DFT results

- AgAu2SiTe4 [I-42m]: r2SCAN+rVV10 states at the Fermi level 0.61 per eV per atom
- Ba2YNbO6 [I4/m]: HSE calculated least direct gap 4.60 eV; vs measured: Ba2YNbO6 (Fm-3m): band gap 3.8 eV (powder, diffuse reflectance)
- Nb2Pt [I4/mcm], (001) in-plane biaxial strain of -0.8%: PET-MAD-S 1.6 (machine-learned potential) volume 18 Å³ per atom
- Zn0.625Mg0.375GeAs2 [I-42d], random alloy: HSE gaps to the conduction edge at other points (zone-boundary point k = (0.5, 0.5, 0)) 1.48 eV
- CuAu3ZnGa [P2_1/m]: r²SCAN volume 16 Å³ per atom
- rhombohedral Bi [R-3m], holes: HSE06 with spin–orbit coupling Seebeck coefficient at 600 K (doping 1e+18 per cm³) -46 μV/K, Seebeck coefficient at 600 K (doping 1e+19 per cm³) -20 μV/K, Seebeck coefficient at 600 K (doping 1e+20 per cm³) 177 μV/K, Seebeck coefficient at 600 K (doping 1e+21 per cm³) 120 μV/K
- BaGeF6 [R-3]: r²SCAN (remark: without LO-TO splitting) highest zone-center phonon 623 cm⁻¹
- B3AlP2Sb2 [P3m1]: HISS lowest optical phonon at the zone centre (negative if imaginary) 82.70 cm⁻¹
- Mn3Pd12In [P4/mmm]: r²SCAN formation energy -0.4 eV per atom
- SrAgVO4 (010) surface [P2_1/m], O termination above SrAgVO2, from the bulk band edges: HSE surface electron affinity 3.3 eV
- La3RuPt [P2_1/c]: r²SCAN resistivity times mean free path along worst axis 33.9 ×10⁻¹⁶ Ω m²
- Mg2Ge [P-62m]: DFT-LDA density of states within about 0.2 eV of the Fermi level 0.226 states/eV per atom, energy relative to the Fm-3m structure 47.39 meV/atom
- Y6InAs2Te3 [C2/m]: r2SCAN+rVV10 absorption of a small sphere in water (400 to 700 nm) 14 μm²/μm³, absorption of a small sphere in water (700 to 1350 nm) 11 μm²/μm³
- YNb2O6 (010) surface [C2/m], 3.8 Å thick film: GGA-PBEsol density of states within about 0.2 eV of the Fermi level 0.319 states/eV per atom
- Mg2AlNbO6 [R3]: r²SCAN shear modulus 94 GPa, Young's modulus 240 GPa
- Sr3InP3 [Cmce]: r2SCAN+rVV10 field gradient Vzz (In) -6.08 ×10²¹ V/m², field gradient's asymmetry (In) 0.67, quadrupole coupling size (In) 114 MHz, highest NQR line (In) 18.2 MHz
- ZrPdSi [Pnma]: HSEsol calculated band gap 0.0 eV
- SrPdZn2Si [Imm2]: r²SCAN permittivity at 633 nm (ε1) -4.2, permittivity at 633 nm (ε2) 17
- FrSbBrF3 [P-1]: r²SCAN volume 26 Å³ per atom
- SrPt3Sn2 [P6/mmm], 119Sn Mössbauer spectrum: r²SCAN isomer shift against CaSnO3 or SnO2 (Sn) 1.52 mm/s, quadrupole splitting (Sn) 1.14 mm/s, field gradient Vzz (Sn) -13.8 ×10²¹ V/m², field gradient's asymmetry (Sn) 0.00
- Ca2SnSe3 [P-3m1]: r2SCAN+rVV10 electron density of states mass 0.32 m_e, effective density of conduction states at 300 K 4.6e+18 per cm³, distance to the next conduction band 0.98 eV, hole mass 0.45 m_e, hole density of states mass 0.45 m_e, effective density of valence states at 300 K 7.5e+18 per cm³
- rocksalt ScC [Fm-3m]: r²SCAN formation energy -0.3 eV per atom
- Li3Ni4O8 [C2/m]: r2SCAN+U calculated band gap 0.3 eV
- NiPtCuIn [F-43m]: r²SCAN unscreened plasma energy of free electrons 6.95 eV, lowest plasmon 13.12 eV, plasmonic quality −ε1/ε2 at 633 nm 0.35, sunlight absorbed by an opaque piece 34 %, daylight through a 10 nm film 29 %, mean interband ε2 from 800 to 2500 nm 14
- Fe2Si [P-3m1], (11-20) surface, 7.8 Å film: HSE density of states within about 0.2 eV of the Fermi level 0.275 states/eV per atom, spin polarisation near the Fermi level 1.97 %, largest spin moment on one atom 3.154 μB
- Tl3PaNp2S6 [C2/m]: r2SCAN+rVV10 magnetisation 0.36 T, spin polarisation at Fermi level 100 %
- RbHg2BSe4 [I222]: r2SCAN+rVV10 field gradient Vzz (Rb) 1.53 ×10²¹ V/m², field gradient's asymmetry (Rb) 0.10, quadrupole coupling size (Rb) 4.93 MHz, highest NQR line (Rb) 2.47 MHz, field gradient Vzz (B) 0.151 ×10²¹ V/m²
- Na4Pt3TiO8 [C2/m], Cl-on-O substitution, Wyckoff position 8j (0.04, 0.26, 0.32), chemical potential limit giving the lowest defect formation energy: r2SCAN with HSE06 band edges formation energy with Fermi level at valence band top (charge +1) 1.61 eV
- In5Ga3Te20 [I-4]: an independent-particle absorption spectrum (r2SCAN+rVV10, shifted to HSE06's gap) photon energy at which absorption reaches 1 per μm 1.59 eV, long-wave birefringence by independent particles 0.722, spread of the onset of absorption between polarisations 0.36 eV, long-wave refractive index by independent particles 3.60, electronic permittivity by independent particles 12.93, limiting solar efficiency of a film 50 nm thick 17.8 %
- Ba2Pt4GaGe3 [P-4m2]: r²SCAN field gradient Vzz (Ba) 1.75 ×10²¹ V/m², field gradient's asymmetry (Ba) 0.93, quadrupole coupling size (Ba) 9.97 MHz, highest NQR line (Ba) 5.66 MHz
- Hf4Ru5Ga [P4/mmm]: r²SCAN calculated band gap with spin-orbit coupling 0.00 eV
- BeSnP2 [I-42d]: sX-LDA calculated band gap 1.3 eV